First-principles data

Experimentally, NaScTe2 (R-3m) has a band gap of 1.2 eV (powder, optical absorption). LAK predicts that NaScTe<sub>2</sub> [R-3m, no. 166] has a calculated band gap of 1.21 eV. HSE12 predicts that SrMgAuGa [R3m] has a calculated band gap of 0.00 eV.